Calculated properties

SrCuSF [P4/nmm, no. 129], -1.2% [001] uniaxial strain / M08-SO / calculated electronic band gap: 5.40 eV [lab value: unstrained SrCuSF (P4/nmm): band gap = 3.1 eV]
GaAl3P4 [P-43m], bands: r2scan, direction: fastest, kelvin: 300, field: 100, length: 50 / Monte Carlo on r2SCAN's valleys / peak electron drift velocity: 1.17 10⁷ cm/s / field strength at which the electron drift velocity rises to 90% of its maximum: 120 kV/cm / drop in electron drift velocity from its peak to its value at twice the peak field: 17 % / electron drift velocity under an applied field of 100 kV/cm: 0.98 10⁷ cm/s / mean electron energy ⟨E⟩ (F = 100 kV/cm): 0.090 eV / electron ⟨v⟩ over the first 50 nm travelled at F = 100 kV/cm: 0.93 10⁷ cm/s